DFT results

- VMnRu4Si2 (R-3m): r2SCAN with spin–orbit coupling spin magnetization μ₀M 0.44 T
- YCo4Zn8 (I4/mmm): r2SCAN with spin–orbit coupling spin magnetization μ₀M 0.36 T
- Au2 Ni1 Pd5 (No. 55): r2SCAN with spin–orbit coupling spin magnetization μ₀M 0.19 T
- Mo4 Ni1 V5 (No. 123): r2SCAN with spin–orbit coupling spin magnetization μ₀M 0.12 T
- Li4 Mn1 O6 Ta1 (No. 5): r2SCAN with spin–orbit coupling spin magnetization μ₀M 0.42 T
- Fe3 Mn1 (No. 194): r2SCAN with spin–orbit coupling spin magnetization μ₀M 0.73 T
- Co3 Si1 (No. 140): r2SCAN with spin–orbit coupling spin magnetization μ₀M 0.26 T
- Ni1 Pt1 (No. 10): r2SCAN with spin–orbit coupling spin magnetization μ₀M 0.53 T [experiment: Ni0.5Pt0.5 (alloy, Fm-3m): saturation moment per atom = 0.22 μB (average moment per atom)]